Simulation summary

| Formula | Symmetry | Functional | Remark | Result | experimental value |
|---|---|---|---|---|---|
| Os4Te3Se5 | Pm, no. 6 | r2SCAN+rVV10, harmonic | - | max. phonon freq. (r2SCAN) 278 1/cm; vib. entropy (298 K, r2SCAN) 367 J/(mol K); r2SCAN imaginary soft-mode frequency (most negative value, 0 if none) 0 1/cm; one-dimensional root-mean-square displacement of tellurium at 0 K from r2SCAN 0.0293 Å; centroid of the Te-projected phonon DOS calculated with r2SCAN 178 1/cm; ⟨F⟩_Te (r²SCAN) 261 N/m | - |
| Cd4Te3Se | P-43m, no. 215 | r2SCAN+rVV10, harmonic | - | max. phonon freq. (r2SCAN) 182 1/cm; vib. entropy (298 K, r2SCAN) 372.8 J/(mol K); r2SCAN imaginary soft-mode frequency (most negative value, 0 if none) 0 1/cm; one-dimensional root-mean-square displacement of tellurium at 0 K from r2SCAN 0.0428 Å; centroid of the Te-projected phonon DOS calculated with r2SCAN 109 1/cm; ⟨F⟩_Te (r²SCAN) 108 N/m | - |
| In2SbAs | P-4m2 | r2SCAN+rVV10, harmonic | - | max. phonon freq. (r2SCAN) 212 1/cm; vib. entropy (298 K, r2SCAN) 164.8 J/(mol K); r2SCAN imaginary soft-mode frequency (most negative value, 0 if none) 0 1/cm; one-dimensional root-mean-square displacement of antimony at 0 K from r2SCAN 0.04 Å; centroid of the Sb-projected phonon DOS calculated with r2SCAN 127 1/cm; ⟨F⟩_Sb (r²SCAN) 142 N/m | - |
| Ag2InGaSe4 | I-4 | r2SCAN+rVV10, harmonic | - | max. phonon freq. (r2SCAN) 256 1/cm; vib. entropy (298 K, r2SCAN) 341.6 J/(mol K); r2SCAN imaginary soft-mode frequency (most negative value, 0 if none) 0 1/cm; one-dimensional root-mean-square displacement of silver at 0 K from r2SCAN 0.0575 Å; centroid of the Ag-projected phonon DOS calculated with r2SCAN 74 1/cm; average spring constant of silver atoms at the r2SCAN level with a dispersion correction 50 N/m | - |
| Y3C2 | P-3m1, no. 164 | r2SCAN+rVV10, harmonic | - | max. phonon freq. (r2SCAN) 567 1/cm; vib. entropy (298 K, r2SCAN) 128.0 J/(mol K); largest imaginary phonon frequency from dispersion-corrected r2SCAN (given as negative, 0 if none) 0 1/cm | - |
| SnTe2 | P-3m1, no. 164 | r2SCAN+rVV10, harmonic | relaxed again to a c axis 15% longer than its try's | max. phonon freq. (r2SCAN) 188 1/cm; vib. entropy (298 K, r2SCAN) 144.0 J/(mol K); largest imaginary phonon frequency from dispersion-corrected r2SCAN (given as negative, 0 if none) 0 1/cm | - |
| La4O4Se3 | Amm2, no. 38 | r2SCAN+rVV10, harmonic | - | max. phonon freq. (r2SCAN) 528 1/cm; vib. entropy (298 K, r2SCAN) 332 J/(mol K); r2SCAN imaginary soft-mode frequency (most negative value, 0 if none) 0 1/cm; harmonic lattice heat capacity per unit volume C_V/V at 298 K (r2SCAN including dispersion) 1.772 MJ/(m³·K) | - |
| Pa3Au4Zn2 | C2/m, no. 12 | r2SCAN+rVV10, harmonic | - | max. phonon freq. (r2SCAN) 204 1/cm; vib. entropy (298 K, r2SCAN) 396.9 J/(mol K); r2SCAN imaginary soft-mode frequency (most negative value, 0 if none) 0 1/cm; square root of the one-axis MSD of zinc atoms at 0 K from vdW-corrected r²SCAN 0.0474 Å; centroid of the Zn-projected phonon DOS calculated with r2SCAN 148 1/cm; ⟨F⟩_Zn (r²SCAN) 97 N/m | - |
| chalcopyrite LiGaTe2 | - | r2SCAN+rVV10, harmonic | - | max. phonon freq. (r2SCAN) 345 1/cm; vib. entropy (298 K, r2SCAN) 149.6 J/(mol K); r2SCAN imaginary soft-mode frequency (most negative value, 0 if none) 0 1/cm; one-dimensional root-mean-square displacement of tellurium at 0 K from r2SCAN 0.0437 Å; centroid of the Te-projected phonon DOS calculated with r2SCAN 100 1/cm; ⟨F⟩_Te (r²SCAN) 105 N/m | - |
| CdSnSbAs | Cc | r2SCAN+rVV10, harmonic | - | max. phonon freq. (r2SCAN) 223 1/cm; vib. entropy (298 K, r2SCAN) 168.8 J/(mol K); r2SCAN imaginary soft-mode frequency (most negative value, 0 if none) 0 1/cm; centroid of the Sb-projected phonon DOS calculated with r2SCAN 120 1/cm; ⟨F⟩_Sb (r²SCAN) 127 N/m | - |
| zincospiroffite (Zn2Te3O8) | - | r2SCAN+rVV10, harmonic | - | max. phonon freq. (r2SCAN) 764 1/cm; vib. entropy (298 K, r2SCAN) 296 J/(mol K); r2SCAN imaginary soft-mode frequency (most negative value, 0 if none) 0 1/cm; centroid of the Te-projected phonon DOS calculated with r2SCAN 183 1/cm; ⟨F⟩_Te (r²SCAN) 434 N/m | standard entropy 299.3 J/(mol K) (powder, 298.15 K, relaxation calorimetry) |
| NaGaTe2 | I4/mcm, no. 140 | r2SCAN+rVV10, harmonic | - | max. phonon freq. (r2SCAN) 240 1/cm; vib. entropy (298 K, r2SCAN) 176.4 J/(mol K); r2SCAN imaginary soft-mode frequency (most negative value, 0 if none) 0 1/cm; one-dimensional root-mean-square displacement of tellurium at 0 K from r2SCAN 0.0429 Å; centroid of the Te-projected phonon DOS calculated with r2SCAN 96 1/cm; ⟨F⟩_Te (r²SCAN) 89 N/m | - |